Simulation summary

We ran PET-MAD-S 1.6+D3(BJ) (machine-learned potential) on rhombohedral LiAsH₆ (R3̄, rhombohedral) and found that its shear modulus (Hill average) is 12.02 GPa, its Young's modulus (Hill average) is 27.94 GPa, its elastic constant C11 is 33.11 GPa, its elastic constant C12 is -1.01 GPa, its elastic constant C13 is 5.76 GPa and its elastic constant C33 is 38.55 GPa.

We ran GGA-PBEsol on NaCl-type KI (external pressure of 2 GPa) and found that its shear modulus (Hill average) is 7.61 GPa, its Young's modulus (Hill average) is 20.43 GPa, its elastic constant C11 is 53.68 GPa, its elastic constant C12 is 5.43 GPa and its elastic constant C44 is 2.59 GPa. Experiment gives KI (Fm-3m) at ambient pressure a shear modulus of 6.21 GPa, a Young's modulus of 14 GPa, a C12 of 4.3 GPa (adiabatic) and a C44 of 3.64 GPa (ultrasonic pulse technique). Experiment gives KI (fcc, Fm-3m) at ambient pressure a C11 of 26.16 GPa (single crystal, 300 K, isothermal, converted from adiabatic, ultrasonic).

When Li2O (Fm-3m) is calculated with GGA-PBE, the shear modulus (Hill average) is 67.83 GPa, the Young's modulus (Hill average) is 158.4 GPa, the elastic constant C11 is 202.3 GPa, the elastic constant C12 is 17.94 GPa and the elastic constant C44 is 55.14 GPa. Measurements on Li2O (Fm-3m) find a Young's modulus of 140 GPa (ceramic), a C11 of 216 GPa, a C12 of 25 GPa and a C44 of 59 GPa (300 K, inelastic neutron scattering).

When tetragonal Al₂CuIr (P4/mmm, tetragonal) is calculated with PET-OMAD-S (machine-learned potential), the shear modulus (Hill average) is 71.98 GPa, the Young's modulus (Hill average) is 189.1 GPa, the elastic constant C11 is 246.7 GPa, the elastic constant C12 is 122.3 GPa, the elastic constant C13 is 148.9 GPa and the elastic constant C33 is 193.7 GPa.

When tetragonal TlLiNa₂Te₃ (P4/mmm, tetragonal) is calculated with GGA-PBEsol, the shear modulus (Hill average) is 7.00 GPa, the Young's modulus (Hill average) is 19.37 GPa and the highest zone-centre vibration of the computed cell is 202.7 cm⁻¹.

When tetragonal Al₂PN (P4̄m2, tetragonal) is calculated with GGA-PBE, the shear modulus (Hill average) is 61.41 GPa, the Young's modulus (Hill average) is 157.1 GPa, the elastic constant C11 is 193.7 GPa, the elastic constant C12 is 71.63 GPa, the elastic constant C13 is 94.84 GPa and the elastic constant C33 is 157.9 GPa.

When tetragonal ordered RbI₀.₅Br₀.₅ (P4/mmm, tetragonal) is calculated with PET-OMAD-S (machine-learned potential), the shear modulus (Hill average) is 5.92 GPa, the Young's modulus (Hill average) is 15.31 GPa, the highest zone-centre vibration of the computed cell is 92.40 cm⁻¹, the energy of mixing from RbI and RbBr in the Fm-3m structure is 15.08 meV/atom, the Poisson's ratio (Hill average) is 0.293 and the longitudinal speed of sound in a polycrystal is 2.401 km/s.

We ran PET-OMAD-S (machine-learned potential) on tetragonal Au₂Sc (I4/mmm, tetragonal) and found that its shear modulus (Hill average) is 51.33 GPa, its Young's modulus (Hill average) is 135.9 GPa, its elastic constant C11 is 155.2 GPa, its elastic constant C12 is 122.3 GPa, its elastic constant C13 is 92.07 GPa and its elastic constant C33 is 244.8 GPa.

We ran GGA-PBEsol on tetragonal ordered Ge₀.₂₅Si₀.₇₅ (P4̄m2, tetragonal) ((110) biaxial strain, ε = +2.4%) and found that its shear modulus (Hill average) is 56.21 GPa, its Young's modulus (Hill average) is 135.5 GPa, its energy relative to the unstrained cell is 11.25 meV/atom, its mean in-plane stress, positive in tension is 3.508 GPa, its Poisson's ratio (Hill average) is 0.205 and its longitudinal speed of sound in a polycrystal is 7.023 km/s.

When PtAl (R-3m) is calculated with PET-OMat-S (machine-learned potential), the shear modulus (Hill average) is 35.94 GPa, the Young's modulus (Hill average) is 100.4 GPa, the energy relative to the P213 structure is 282.1 meV/atom, the Poisson's ratio (Hill average) is 0.397, the longitudinal speed of sound in a polycrystal is 4.170 km/s and the transverse speed of sound in a polycrystal is 1.722 km/s.

When diamond cubic Si (Fd3̄m, cubic) (external pressure of 6 GPa) is calculated with GGA-PBEsol, the shear modulus (Hill average) is 62.53 GPa, the Young's modulus (Hill average) is 159.5 GPa, the elastic constant C11 is 180.6 GPa, the elastic constant C12 is 87.14 GPa and the elastic constant C44 is 75.99 GPa. Measurements on Si (Fd-3m) at ambient pressure find a shear modulus of 66.2 GPa, a Young's modulus of 160 GPa (roughly), a C11 of 166 GPa (single crystal, 300 K) and a C12 of 65.2 GPa (single crystal, 300 K). Measurements on Si (cubic, Fd-3m) at ambient pressure find a C44 of 79.6 GPa (single crystal, 298 K).

When K3BrO (Pm-3m) is calculated with GGA-PBEsol, the shear modulus (Hill average) is 14.03 GPa, the Young's modulus (Hill average) is 34.68 GPa, the elastic constant C11 is 49.20 GPa, the elastic constant C12 is 8.18 GPa and the elastic constant C44 is 10.84 GPa.

We ran GGA-PBEsol on cubic MgO (Fm3̄m, cubic) and found that its shear modulus (Hill average) is 127.6 GPa, its Young's modulus (Hill average) is 302.8 GPa, its elastic constant C11 is 300.1 GPa, its elastic constant C12 is 91.68 GPa and its elastic constant C44 is 146.1 GPa. Experimentally, it has a shear modulus of 130 GPa (periclase, 298 K), a Young's modulus of 320 GPa (cubic), a C11 of 291 GPa (single crystal), a C12 of 95.36 GPa (single crystal, 298 K) and a C44 of 156 GPa (300 K).

We ran MACE-MPA-0 (machine-learned potential) on HfZr2N3 (I4/mmm) and found that its shear modulus (Hill average) is 127.6 GPa, its Young's modulus (Hill average) is 328.7 GPa, its elastic constant C11 is 422.9 GPa, its elastic constant C12 is 213.7 GPa, its elastic constant C13 is 143.7 GPa and its elastic constant C33 is 478.2 GPa.

When hexagonal Hg₂La (P6/mmm, hexagonal) is calculated with PET-OMAD-S (machine-learned potential), the shear modulus (Hill average) is 25.30 GPa, the Young's modulus (Hill average) is 66.32 GPa, the elastic constant C11 is 116.7 GPa, the elastic constant C12 is 53.98 GPa, the elastic constant C13 is 38.64 GPa and the elastic constant C33 is 62.86 GPa.

We ran MACE-MPA-0 (machine-learned potential) on Hg2SiGeN4 (P3m1) (1 + 1 superlattice) and found that its shear modulus (Hill average) is 50.40 GPa, its Young's modulus (Hill average) is 134.6 GPa, its elastic constant C11 is 179.0 GPa, its elastic constant C12 is 73.55 GPa, its elastic constant C13 is 106.3 GPa and its elastic constant C33 is 389.6 GPa.

We ran PET-MAD-S 1.6 (machine-learned potential) on orthorhombic YRb₂Te₂F (Cmmm, orthorhombic) and found that its shear modulus (Hill average) is 13.37 GPa, its Young's modulus (Hill average) is 35.69 GPa, its Poisson's ratio (Hill average) is 0.335, its longitudinal speed of sound in a polycrystal is 3.484 km/s, its transverse speed of sound in a polycrystal is 1.738 km/s and its elastic Debye temperature is 180.3 K.

We ran LDA on cubic SrSnO3 (Pm-3m) and found that its shear modulus (Hill average) is 99.30 GPa, its Young's modulus (Hill average) is 250.3 GPa, its elastic constant C11 is 338.9 GPa, its elastic constant C12 is 91.55 GPa and its elastic constant C44 is 85.71 GPa.

When rhombohedral ordered Cd₀.₂₅Zn₀.₇₅S₀.₅Se₀.₅ (R3m, rhombohedral) is calculated with Stillinger-Weber (force field), the shear modulus (Hill average) is 33.42 GPa, the Young's modulus (Hill average) is 86.98 GPa, the elastic constant C11 is 119.8 GPa, the elastic constant C12 is 48.50 GPa, the elastic constant C13 is 48.47 GPa and the elastic constant C33 is 126.7 GPa.

We ran GGA-PBEsol on cubic Zn₄S₃O (P4̄3m, cubic) and found that its shear modulus (Hill average) is 34.88 GPa, its Young's modulus (Hill average) is 92.64 GPa, its highest zone-centre vibration of the computed cell is 395.9 cm⁻¹, its energy of mixing from ZnS and ZnO in the F-43m structure is 68.16 meV/atom, its Poisson's ratio (Hill average) is 0.328 and its longitudinal speed of sound in a polycrystal is 5.492 km/s.

When rhombohedral AlGaO₃ (R3m, rhombohedral) ((0001) biaxial strain, ε = -1%) is calculated with PBE+D3(BJ), the shear modulus (Hill average) is 48.17 GPa, the Young's modulus (Hill average) is 125.6 GPa, the elastic constant C11 is 295.4 GPa, the elastic constant C12 is 158.6 GPa and the elastic constant C13 is 64.77 GPa.

When face-centered cubic Pt is calculated with MACE-MPA-0 (machine-learned potential), the shear modulus (Hill average) is 49.09 GPa, the Young's modulus (Hill average) is 138.2 GPa, the elastic constant C11 is 292.8 GPa, the elastic constant C12 is 228.8 GPa, the elastic constant C44 is 65.45 GPa and the Poisson's ratio (Hill average) is 0.408. Experiment gives it a shear modulus of 61 GPa (fcc), a Young's modulus of 168 GPa (fcc), a C11 of 347 GPa (fcc), a C12 of 254 GPa (extrapolated to 0 K), a C44 of 77 GPa (extrapolated to 0 K) and a Poisson's ratio of 0.387 (annealed).

We ran PET-OMAD-S (machine-learned potential) on orthorhombic PtRe (Pmma, orthorhombic) and found that its shear modulus (Hill average) is 141.1 GPa, its Young's modulus (Hill average) is 369.3 GPa, its Poisson's ratio (Hill average) is 0.308, its longitudinal speed of sound in a polycrystal is 4.850 km/s, its transverse speed of sound in a polycrystal is 2.552 km/s and its elastic Debye temperature is 347.5 K.

We ran PET-OMAD-S (machine-learned potential) on NaCl-type RbI (external pressure of 1 GPa) and found that its shear modulus (Hill average) is 5.61 GPa, its Young's modulus (Hill average) is 15.05 GPa, its elastic constant C11 is 38.94 GPa, its elastic constant C12 is 4.21 GPa, its elastic constant C44 is 1.99 GPa and its Poisson's ratio (Hill average) is 0.341. Experimentally, RbI (Fm-3m) has a C44 of 2.78 GPa (on a single crystal). Experimentally, RbI (Fm-3m) at ambient pressure has a shear modulus of 5.03 GPa and a C11 of 25.73 GPa (300 K). Experimentally, RbI (NaCl structure, Fm-3m) at ambient pressure has a Young's modulus of 13.04 GPa (polycrystal, 298 K, Voigt-Reuss-Hill average of single-crystal constants, from single-crystal elastic constants) and a Poisson's ratio of 0.304 (polycrystal, 298 K, Voigt-Reuss-Hill average of single-crystal constants, from single-crystal elastic constants). Experimentally, RbI (cubic, Fm-3m) at ambient pressure has a C12 of 3.82 GPa (single crystal, 300 K).

When hexagonal AlGaLi (P6₃/mmc, hexagonal) is calculated with PET-OMAD-S (machine-learned potential), the shear modulus (Hill average) is 14.86 GPa, the Young's modulus (Hill average) is 40.78 GPa, the Poisson's ratio (Hill average) is 0.372, the longitudinal speed of sound in a polycrystal is 4.554 km/s, the transverse speed of sound in a polycrystal is 2.054 km/s and the elastic Debye temperature is 272.0 K.

We ran GGA-PBEsol on rhombohedral LaNaS₂ (R3̄m, rhombohedral) and found that its shear modulus (Hill average) is 24.76 GPa, its Young's modulus (Hill average) is 62.00 GPa, its elastic constant C11 is 94.83 GPa, its elastic constant C12 is 29.95 GPa and its elastic constant C13 is 23.91 GPa.

When Ba2AsCl (R-3m) is calculated with GGA-PBEsol, the shear modulus (Hill average) is 16.23 GPa, the Young's modulus (Hill average) is 40.89 GPa, the elastic constant C11 is 56.97 GPa, the elastic constant C12 is 18.90 GPa and the elastic constant C13 is 19.79 GPa.

We ran GGA-PBEsol on rhombohedral ordered In₀.₅Ga₀.₅N (R3m, rhombohedral) (uniaxially strained by +0.5% along [0001]) and found that its shear modulus (Hill average) is 70.28 GPa, its Young's modulus (Hill average) is 182.9 GPa, its elastic constant C11 is 261.7 GPa, its elastic constant C12 is 99.87 GPa and its elastic constant C13 is 85.76 GPa.

We ran GGA-PBEsol on KO3Cl phase II (R3m) and found that its shear modulus (Hill average) is 10.74 GPa, its Young's modulus (Hill average) is 26.47 GPa, its elastic constant C11 is 41.70 GPa, its elastic constant C12 is 12.96 GPa and its elastic constant C13 is 11.78 GPa.

We ran PET-OMAD-S (machine-learned potential) on AuCu3-type Tl₃La and found that its shear modulus (Hill average) is 18.95 GPa, its Young's modulus (Hill average) is 50.19 GPa, its elastic constant C11 is 66.74 GPa, its elastic constant C12 is 37.98 GPa, its elastic constant C44 is 22.80 GPa and its Poisson's ratio (Hill average) is 0.324.

When rhombohedral Ga₆PAs₄Sb (R3, rhombohedral) is calculated with PET-OMAD-S (machine-learned potential), the shear modulus (Hill average) is 35.96 GPa, the Young's modulus (Hill average) is 90.34 GPa, the elastic constant C11 is 115.0 GPa, the elastic constant C12 is 43.53 GPa, the elastic constant C13 is 26.07 GPa and the elastic constant C33 is 133.9 GPa.

We ran GGA-PBEsol on chalcopyrite Al₀.₅Ga₀.₅N and found that its shear modulus (Hill average) is 112.4 GPa, its Young's modulus (Hill average) is 282.7 GPa, its elastic constant C11 is 278.1 GPa, its elastic constant C12 is 152.3 GPa and its elastic constant C13 is 152.3 GPa.